First-principles data

When YPdCu4 (P-6m2) is calculated with r2SCAN, the ρλ along the worst axis is 14.3 ×10⁻¹⁶ Ω m².
We ran r2SCAN on PtAsSe (P213) and found that its N_5d(E_F) of Pt in states/(eV·Pt atom) is 0.61, its N_4s(E_F) of As in states/(eV·As atom) is 0.13, its N_4p(E_F) of As in states/(eV·As atom) is 0.26 and its N_4p(E_F) of Se in states/(eV·Se atom) is 0.45.
We ran r²SCAN+rVV10 with HSE06 band edges on R-3c Al2O3(0001) on P63/mmc MoS2(0001) and found that its hole barrier from the film into the substrate is -1.67 eV and its electron barrier from the substrate into the film is 5.08 eV.
We ran DSH on MgSiN2 (Cm) and found that its calculated energy band gap is 4.68 eV. In the lab, MgSiN2 (wurtzite-type superstructure, orthorhombic, Pna21) shows a band gap of 5.6 eV (powder, X-ray absorption and emission spectroscopy).
We ran HSE06+SOC on electrons in Cu2MgSe2 (R-3m) and found that its peak thermoelectric power factor per relaxation time at 300 K is 1.3 ×10¹⁰ W/(m K² s), its peak thermoelectric power factor per relaxation time at 600 K is 3.7 ×10¹⁰ W/(m K² s) and its peak thermoelectric power factor per relaxation time at 900 K is 6.6 ×10¹⁰ W/(m K² s).
We ran HSE06 on YSO (Cm) and found that its formation energy from the elements is -2.42 eV atom⁻¹.
When BiAsN (C2/m) is calculated with r²SCAN+rVV10 shifted to the HSE06 gap (remark: The value of refractive_index_at_long_wavelengths lies beyond what a crystal can have, so it's doubtful; The value of electronic_permittivity lies beyond what a crystal can have, so it's doubtful), the ideal PCE at 0.5 μm absorber thickness (direct transitions only) is 5.9 %.
We ran r²SCAN+rVV10 on Tl2GeBr4 (C2/m) and found that its electron effective mass is 0.30 m_0.
When tolbachite (CuCl2) is calculated with r²SCAN0, the calculated smallest direct gap is 4.35 eV.
We ran r2SCAN on SrCrO4 (I41/a) and found that its square root of the per-axis mean-square displacement (MSD) of Sr at 0 K is 0.043 Å, its square root of the per-axis mean-square displacement (MSD) of Cr at 0 K is 0.040 Å and its square root of the per-axis mean-square displacement (MSD) of O at 0 K is 0.064 Å.
We ran r2SCAN on In4As2NP (Cm) and found that its formation energy from the elements is -0.17 eV atom⁻¹.
When a TiTe2(0001)/BaTe(100) stack is calculated with r²SCAN+rVV10 with HSE06 band edges (remark: this method failed a lab check: a barrier's change between two metals on one substrate), the electron injection barrier is 1.83 eV and the hole injection barrier is 0.218 eV.
We ran PBEsol on FeOsRhGe (F-43m) and found that its bulk modulus B is 251 GPa.
When LiBiCuO3 (P-1) is calculated with HSE06, the calculated smallest direct gap is 3.46 eV and the calculated E_g^SOC is 2.86 eV.
We ran r2SCAN on Sc9Ti2Ta2C11 (P-1) and found that its average volume per atom is 13.3 Å^3/atom.
We ran r2SCAN on Hf2ZnAl3 (R-3m) and found that its average Bader charge of Hf is 0.95 e, its average Bader charge of Zn is -1.49 e and its average Bader charge of Al is -0.13 e.
We ran r²SCAN+D4 on ordered Mg0.5Zn0.5Te (P-4m2) and found that its static dielectric constant ε_0 is 8.8.
We ran r²SCAN+U on Al3MoO6 (Pna21) and found that its average volume per atom is 10.1 Å^3/atom.
When ordered Ba0.5Sr0.5O2 (Cmmm) (+0.5% biaxial strain in the (100) plane) is calculated with LDA, the calculated energy band gap is 2.24 eV.
We ran r2SCAN on the (011) surface of Y3RuO7 (C2221) (ending in O over 2 O) and found that its occupied surface-state energy relative to the VBM is 0.55 eV and its direction-averaged surface stress (tensile positive) is 1.8 N/m.
We ran PBEsol on ZrNbSiC (P63mc) and found that its resistivity ρ at 300 K is 26.6 μΩ cm.
We ran HSE06 on delafossite ScCuO2 (R-3m) and found that its calculated max. energy gap near E_F is 3.820 eV and its calculated energy of the lowest unoccupied state relative to the highest occupied state is 3.820 eV. When it is measured, the optical gap is 3.88 eV (3-layer polytype, powder, UV-vis absorption spectra).
We ran r2SCAN on MgZn8 (I4/mmm) and found that its bulk modulus B is 79 GPa.
When CaTeO3 (P21) is calculated with r2SCAN, the highest thickness-shear piezoelectric coupling K² is 2.1 %, the max. e31,f (clamped film) is 0.26 C/m² and the energy-harvesting figure of merit FOM_max is 0.83 GPa.
We ran r2SCAN on Na3CrV3S8 (R3m) and found that its absolute value of eQV_zz/h at the chromium nucleus is 0.904 MHz, its highest ν_NQR(Cr) is 0.452 MHz, its vanadium electric field gradient (V_zz) is 2.81 ×10²¹ V/m², its η_Q(V) is 0.50, its absolute value of eQV_zz/h at the vanadium nucleus is 3.53 MHz and its highest ν_NQR(V) is 0.737 MHz.
We ran HSE06 on SrTaP2O8 (C2/m) (+2% biaxial strain in the (001) plane) and found that its density of states within about 0.4 eV of the Fermi energy is 0.167 states/eV per atom, its strain energy E_s is 3.308 meV per atom and its mean in-plane normal stress in the tension-positive convention is 1.894 GPa.
When CaPdPt2Si2 (P-3m1) is calculated with HSE06, the calculated energy band gap is 0.00 eV.
We ran r²SCAN+rVV10 on Fe2PdS4 (P21/c) and found that its mass per unit volume is 4.01 g/cm3, its decomposition energy (negative if stable) is 112 meV per atom and its crystal binding energy relative to isolated atoms is 4.22 eV atom⁻¹.
When Pnma Ni2Si(101) on R-3m Sb(0001) is calculated with r²SCAN+rVV10, the W_sep is 1.53 J/m², the minimum interfacial distance is 2.45 Å and the Φ(film) − Φ(substrate) is 0.73 eV.
When C7H4Ag2O6S (P-1) is calculated with r²SCAN+rVV10, the calculated energy band gap is 3.01 eV.
We ran r2SCAN on elpasolite K2NaAlF6 (at 300 K) and found that its κ_ph is 2.0 W/mK, its phonon thermal conductivity of the isotopically pure crystal is 2.0 W/mK, its lattice thermal conductivity including grain-boundary scattering (100 nm grains) is 1.7 W/mK, its thermal diffusivity due to phonons is 0.74 mm²/s, its ρc_v is 2.65 MJ/(m³ K) and its heat-capacity-weighted anharmonic linewidth (% of frequency) is 6.4.
We ran r2SCAN on ZrTa2C3 (Immm) and found that its DOS(E_F) (with SOC) is 0.28 per eV per atom and its cohesive energy E_c including the spin-orbit interaction is 8.05 eV atom⁻¹.